Simulation summary

MgPt3Si2 in C2/m; DFT (r2SCAN); DOS at E$_{F}$ with SOC: 0.29 per eV per atom; cohesive energy per atom with spin-orbit coupling (SOC): 5.12 eV/atom
CeC$_{2}$O$_{6}$ in I-42d; r2SCAN with spin–orbit coupling; r2SCAN+SOC band gap: 1.24 eV
HfY$_{2}$Se$_{5}$ in Pnma; r2SCAN with spin–orbit coupling; energy separation of the spin-split valence bands: 0.00 meV; valence-band spin-splitting constant: 0.00 eV Å; SOC-induced conduction-band spin splitting: 0.00 meV; conduction band spin splitting parameter α$_{c}$: 0.00 eV Å
AuTeI in P2$_{1}$/c; HSE06 with spin–orbit coupling; intrinsic Seebeck coefficient at 600 K with DOS scattering: 427 μV/K; intrinsic Seebeck coefficient at 900 K with DOS scattering: 249 μV/K
LiCdSb in P63mc; DFT (r2SCAN); bulk elastic modulus: 36 GPa
AgYF$_{4}$ in P4/mmm, holes; HSE06 with spin–orbit coupling (remark: The holes are so heavy that they may hop rather than move in bands, which the calculation assumes); 600 K Seebeck coefficient when doped to 1e+18 carriers per cubic centimeter: 886 μV/K; 600 K Seebeck coefficient when doped to 1e+19 carriers per cubic centimeter: 687 μV/K; 600 K Seebeck coefficient when doped to 1e+20 carriers per cubic centimeter: 488 μV/K; 600 K Seebeck coefficient when doped to 1e+21 carriers per cubic centimeter: 288 μV/K
WO3 in P21/c; DFT (r2SCAN); high-frequency relative permittivity: 5.35; ε$_{ion}$: 30.1; refractive index: 2.31; birefringence: 0.302; sub-gap reflectivity R: 0.157; electronic polarizability α$_{e}$: 7.51 Å³ per formula unit; vs experimental value: WO3 (phase not stated): electronic permittivity 5 (298 K, evaporated film), refractive index 2 (at 2000 nm, probably evaporated film)
Al$_{2}$CoMn in I4/mmm, double counting: fixed, bands: r2scan, kelvin: 600, wavelength: 5000; r2SCAN+DMFT at 600 K with a fixed double counting; E$_{g}$ from paramagnetic DMFT optics: 0.0 eV; DMFT reflectance at 5000 nm: 86 %; absorption coefficient at a wavelength of 5000 nm from dynamical mean-field theory: 29.9 per μm; ratio of DMFT to DFT optical spectral weight up to 0.5 eV: 63 %; DMFT solar absorptance of a flat surface: 47.6 %; DMFT-calculated visible light transmission (VLT) through a 10 nm metal layer: 32 %
Hf2Cr3Si in P63/mmc; DFT (r2SCAN); reflectance at 450 nm: 53 %; reflectance at 550 nm: 58 %; reflectance at 633 nm: 59 %; reflectance at 650 nm: 60 %
LaC$_{3}$O$_{6}$H$_{3}$ in R3m, same cell size and shape as LuC$_{3}$O$_{6}$H$_{3}$; DFT (r2SCAN); average nearest-neighbour interatomic distance: 1.264 angstrom; mean La-site bond distance (CN = 9): 2.445 angstrom
ZnAg$_{3}$Sc$_{4}$ in P4/mmm; DFT (r2SCAN); second-order elastic constant C$_{11}$: 119 GPa; second-order elastic constant C$_{12}$: 70.8 GPa; second-order elastic constant C$_{13}$: 71.2 GPa; second-order elastic constant C$_{33}$: 120 GPa; second-order elastic constant C$_{44}$: 54.3 GPa; second-order elastic constant C$_{66}$: 53.2 GPa
MgAgSb in I-4c2; DFT (r2SCAN); calculated bandgap energy: 0.24 eV; vs experimental value: band gap 0.16 eV (estimate from experiment)
Ta$_{4}$MnSe$_{8}$ in F-43m; DFT (r2SCAN); magnitude of m$_{s}$(Mn) with SOC: 4.19 μ_B
Zr$_{3}$CN$_{2}$ in P-3m1; DFT (r2SCAN); DOS at E$_{F}$: 0.30 per eV per atom
B33 PtHf; DFT (r2SCAN); electron–phonon coupling constant λ: 0.28; relative contribution of the three lowest phonon branches to λ: 48 %; superconducting T$_{c}$: 0.00 K; anisotropic T$_{c}$: 0.00 K; electronic specific heat coefficient γ including electron-phonon enhancement: 2.4 mJ/(K² mol of formula units); spin-summed density of states at the Fermi energy: 0.39 per eV per atom
Tl$_{3}$AlNi$_{6}$Y$_{2}$ in C2/m, +2% equibiaxial strain in (100); PET-OMat-S (machine-learned potential); atomic volume: 17.6 Å3/atom
HfZr2 in Pnma; DFT (r2SCAN); interband ε$_{2}$ at 3 eV: 18; interband ε$_{2}$ at 5 eV: 8.0
InMn$_{2}$AgTe$_{4}$ in I-42m, +1.5% biaxial (001) strain at constant perpendicular cell length; DFT (PBEsol); lowest zone-center optical phonon frequency (negative if imaginary): 39.42 1/cm
Cs2MnGeBr6 in Fm-3m; r2SCAN+U+rVV10; atomic volume: 32.2 Å3/atom
RuGd$_{3}$ in Pnma; DFT (r2SCAN); magnetization: 2.41 T; degree of spin polarisation at the Fermi energy: -2 %
Sr4Bi3F17 in P1; DFT (r2SCAN); mean net atomic charge of Sr from Bader analysis: 1.74 e; mean net atomic charge of Bi from Bader analysis: 2.28 e; mean net atomic charge of F from Bader analysis: -0.81 e
AuNiMg$_{4}$La$_{2}$ in Amm2; DFT (r2SCAN); DOS at E$_{F}$ with SOC: 0.50 per eV per atom
AuPrSb$_{2}$ in P4/nmm, (001) slab, terminated by Pr over Sb; r2SCAN+rVV10; work function: 3.04 eV
Ag$_{2}$Pd$_{3}$Ni$_{5}$ in C2; DFT (PBEsol) (remark: doubtful: it relaxed to a cell whose proportions differ from the given one's by over 8%); formation energy referenced to the Immm phases of Pd$_{4}$Ag and Ni$_{4}$Ag: 46.01 meV/atom; Hill-averaged Poisson ratio: 0.342; longitudinal wave velocity of the polycrystalline aggregate: 5.070 km s⁻¹; polycrystalline transverse sound velocity: 2.484 km s⁻¹; Debye temperature from elastic constants: 353.4 K